Calculated properties

Calculations on FeCo4 (C2/m, no. 12) with r2SCAN yield an ε′(633 nm) of -1.7 and an imaginary part of the dielectric constant at a wavelength of 633 nm of 14.
With r2SCAN+U, we obtain for BaCrF7 (P21/c, no. 14) a bulk modulus B of 35 GPa.
Calculations on TiF4 (titanium tetrafluoride) (P21/c, no. 14) with r2SCAN+rVV10 yield a high-frequency edge of the phonon DOS of 829 cm⁻¹, a frequency of the uppermost LO branch as q → 0 of 829 cm⁻¹, a phonon band center of 324 cm⁻¹, a TD derived from the average phonon frequency of 622 K, a widest gap in the phonon density of states of 78 cm⁻¹ and a vibrational energy at 0 K of 60.3 meV per atom.
Calculations on RbPbNbO4 (P21/m) with r2SCAN yield a ΔHf of -2.23 eV atom⁻¹.
With r2SCAN+rVV10 with HSE06 band edges, we obtain for a magnesium atom occupying a terbium lattice site in Sr2TbAlSe5 (Cmc21, no. 36) a zero-phonon line (ZPL) for electron capture at q = 0 of 1.99 eV, a reorganisation energy λ for electron capture by a centre of charge 0 of 0.56 eV, a mean phonon energy of the q → q − 1 electron-capture transition with q = 0 of 19 meV, a lower bound on the HR factor for electron capture at charge 0 of 29.5, a classical electron capture barrier ΔEb (initial charge 0) of 0.93 eV and a peak photon energy emitted if electron capture by the 0 charge state is radiative of 1.44 eV.
Calculations on PaMo2O8 (Cm, no. 8) with r2SCAN yield a hole eff. mass (b direction) of 4.2 m₀ and an effective mass of holes at an angle of 13° to [101] of 14 m₀.
Calculations on hexagonal NiAs (10-11) on a monoclinic As2Te3 (201) substrate, fit 2 with r2SCAN+rVV10 yield a shortest film–substrate distance of 2.30 Å and an interface dipole Δ of 0.398 eV.
With r2SCAN, we obtain for La2Mg2In3 (Cmcm, no. 63) a bulk modulus B of 52 GPa.
With r2SCAN, we obtain for Y4Cd3In (R-3m, no. 166) an energy released on H2 uptake of 2.10 eV per molecule and a first-step gravimetric H2 capacity of 0.25 %.
Calculations on ZnVO3 (Cmcm, no. 63) with r2SCAN (remark: doubtful) yield a me* of 1.88 m₀.
Calculations on BaV3O8 (C2/m, no. 12) (under biaxial strain of -1% in the (001) plane) with r2SCAN yield a magnetic moment of 0.08 μB/atom.
With r2SCAN, we obtain for LaRu2B2 (I4/mmm, no. 139) a ħω_p (intraband, unscreened) of 3.60 eV, a minimum Drude plasma frequency over polarization directions of 2.29 eV, a lowest bulk plasmon energy of 13.50 eV, an opaque-surface solar absorptance α_sol of 58 %, a daylight transmission at 10 nm thickness of 33 % and a width of the hyperbolic region of 0.05 eV.
Calculations on VSbS4 (C2/m, no. 12) with r2SCAN+rVV10 yield an elastic modulus c44 of 51.7 GPa, an elastic modulus c55 of 34.0 GPa, an elastic modulus c66 of 17.9 GPa, an elastic modulus c15 of -15.2 GPa, an elastic modulus c25 of -7.2 GPa and an elastic modulus c35 of -42.3 GPa.
Calculations on Nd3TaO7 (C2221, no. 20) with r2SCAN (remark: signs depend on the cell's orientation) yield a d14 coefficient of -1.8 pC/N, a d25 coefficient of 0.5 pC/N and a d36 coefficient of -3.3 pC/N.
Calculations on MgTiIrAl (F-43m) with r2SCAN yield an electron DOS mass mde of 1.9 m₀, a conduction band effective density of states Nc at 300 K of 6.5e+19 cm⁻³, an E_CB2 − E_CB1 of 0.17 eV, an effective mass of holes of 1.1 m₀, a density of states effective mass of holes of 4.4 m₀ and a valence band effective density of states Nv at 300 K of 2.3e+20 cm⁻³.
With r2SCAN shifted to the HSE06 gap, we obtain for KH2PO4 (potassium dihydrogen phosphate) (Fdd2, no. 43) a long-wavelength refractive index of 1.51, an electronic dielectric constant of 2.28, an optical constant n at 589 nm of 1.52, a birefringence in the long-wavelength limit of 0.046, a birefringence at a wavelength of 589 nm of 0.047 and an Abbe number of 88. When KH2PO4 (I-42d) is measured, the refractive index is 1.51 (at 546.1 nm), the electronic permittivity is 2.28 (single crystal, at 500 nm, in the basal plane, square of index near 500 nm, not long-wavelength limit) and the size of the birefringence is 0.042 (single crystal, at 532 nm).
With r2SCAN+rVV10 with HSE06 band edges, we obtain for I4/mmm Gd2BiO2(001) on C2221 BaNb2O6(021) (remark: this method failed a lab check: a barrier's change between two metals on one substrate; 4f levels left out) a φBn of 0.30 eV and a φBp of 4.04 eV.
Calculations on NaPdAlF6 (P-31c) with HSE06 yield a theoretical lowest direct bandgap of 4.62 eV.
With r2SCAN+U, we obtain for MnPO4 (manganese(III) phosphate) (Pnma, no. 62) a theoretical bandgap of 1.03 eV.
With r2SCAN, we obtain for CeNiGe (P63/mmc, no. 194) a maximum integrated spin magnetization within an atomic sphere of 0.41 μB and an energy difference E_non-AM − EAM between the most stable non-altermagnetic and altermagnetic orders of -0.3 meV per magnetic atom.
Calculations on ZrV2CuN (P4/mmm, no. 123) with r2SCAN yield a lowest zone-center optical phonon frequency (negative if imaginary) of 93.98 cm⁻¹.
With PBEsol, we obtain for Ir2CoNiAl4 (P4/mmm) a ΔHf of -0.79 eV atom⁻¹.
Calculations on LiPm2OsO6 (P21/c) with r2SCAN yield a ΔHf of -2.69 eV atom⁻¹.
Calculations on Ba6Ge2NH (P21/c, no. 14) with r2SCAN+rVV10 yield a ΔE_hull of 0.0 meV per atom, a cohesive energy Ec of 3.57 eV atom⁻¹ and a mass per unit volume of 5.10 g/cm^3.
Calculations on LaYAu2Ge2 (P3m1, no. 156) with r2SCAN yield an interband contribution to ε2 at 0.5 eV of 8.5, an interband contribution to ε2 at 0.75 eV of 6.9, an interband contribution to ε2 at 1 eV of 12, an interband contribution to ε2 at 1.25 eV of 23, an interband contribution to ε2 at 1.5 eV of 39 and an interband contribution to ε2 at 2 eV of 28.
Calculations on Hf4Rh3Zn (I4/mmm, no. 139) with r2SCAN yield a width of the hyperbolic region of 0.00 eV and a mean ε2 over 800–2500 nm (interband only, no Drude term) of 42.
Calculations on zinc-blende BP (F-43m) with HSE06+D3 yield a ΔHf of -0.54 eV atom⁻¹. Experimentally, it has a formation enthalpy of -115 kJ/mol, or -0.598 eV per atom (from β-rhombohedral boron and white phosphorus, at 298 K, by fluorine combustion calorimetry).
Calculations on PaSnSe3 (P21/m, no. 11) with r2SCAN+rVV10 yield an absolute local spin moment on Pa including SOC of 0.83 μB.
With r2SCAN, we obtain for a cadmium atom occupying a tantalum lattice site (site 1 of 2) in 4Hc-tantalum diselenide (1 of 12 replaced) (remark: doubtful: it includes the strain energy of another functional's geometry) a substitution energy E_sub of 2.94 eV.
With r2SCAN, we obtain for SrLaSi2 (Cmcm, no. 63) a bulk modulus B of 48 GPa.
Calculations on Pd6SnBi (P4/mmm, no. 123) with r2SCAN (remark: metallic, and in good metals electrons carry most of the heat) yield a K/μ of 3.24, a longitudinal sound velocity of 4.20 km s⁻¹, a shear sound velocity of 1.96 km s⁻¹, an average speed of sound of 2.21 km s⁻¹, a Debye characteristic temperature of 258 K and a minimum lattice thermal conductivity of 0.69 W/mK.
Calculations on Sc2Ni3P4 (P-4m2) with r2SCAN yield an average atomic basin volume of scandium from Bader analysis of 10.6 Å3, an average atomic basin volume of nickel from Bader analysis of 11.5 Å3 and an average atomic basin volume of phosphorus from Bader analysis of 17.3 Å3.